At the DFT-r2SCAN level, MgZr3 (I4/mmm) (+1.5% biaxial strain in the (001) plane) shows a lattice constant a of 4.505 Å, a lattice constant c of 9.022 Å, a density of 5.406 g/cm³, a mean distance to the nearest neighbour of 3.185 Å, a shortest distance from Mg to its first shell of neighbours of 3.185 Å and a longest distance from Mg to its first shell of neighbours of 3.187 Å. At the DFT-PBEsol level, RaRbF6 (Pm-3) shows a Poisson's ratio (Hill average) of 0.310, a longitudinal speed of sound in a polycrystal of 3.011 km/s, a transverse speed of sound in a polycrystal of 1.580 km/s and an elastic Debye temperature of 203.4 K. According to DFT-r2SCAN, Sn2InSr (P4/mmm) has a mean Bader basin volume (Sr) of 21.4 Å³, a mean Bader basin volume (In) of 25.8 Å³ and a mean Bader basin volume (Sn) of 35.5 Å³. According to r2SCAN+rVV10, amorphous Si62B26Li12 oxide (remark: a learned potential made the glass) has a harmonic heat capacity (100 K) of 0.292 J/(g K), a harmonic heat capacity (150 K) of 0.453 J/(g K), a harmonic heat capacity (200 K) of 0.590 J/(g K), a harmonic heat capacity (250 K) of 0.707 J/(g K), a harmonic heat capacity (300 K) of 0.806 J/(g K) and a harmonic heat capacity (400 K) of 0.961 J/(g K). According to DFT-r2SCAN, YZnAlGe2 (P3m1) has a resistivity times mean free path along worst axis of 81.3 ×10⁻¹⁶ Ω m². According to r2SCAN+U+rVV10 shifted to the HSE06 gap, Fr2VCl5 (P4/mmm) has a refractive index at 589 nm (across c) of 1.77 and a refractive index at 589 nm (along c) of 1.71. At the DFT-PBE level, Rh3Th7 (P6_3mc) shows a volume of 28 Å³/atom. Experiment gives it a volume of 27.40 Å³/atom (diffraction). At the DFT-r2SCAN level, BaLaCu2As2 (P-3m1) shows a volume of 23 Å³/atom. According to r2SCAN+rVV10, P63/mmc ZrNi3(0001) on Pm-3m YZn(111) has a work of separation of 3.81 J/m², a shortest distance across of 2.43 Å and a contact potential of 0.86 eV. At the r2SCAN+rVV10 with HSE06 band edges level, 1L-ZrSSe/1L-SnS (remark: unreliable, as it has next to no gap; this method failed a lab check: barrier for holes) shows a hole barrier from the lower sheet into the upper of 0.922 eV. At the DFT-HSE06 level, chlorine substituting for oxygen (ClO) in AlInO3 (P6_3/mmc) (4f site at (1/3, 2/3, 0.09)) shows a transition level above valence band (+1/0) of 4.01 eV and a transition level below conduction band (+1/0) of 0.04 eV. At the DFT-r2SCAN level, Ga2Au2La (P4/nmm) shows a states at the Fermi level of 0.54 per eV per atom.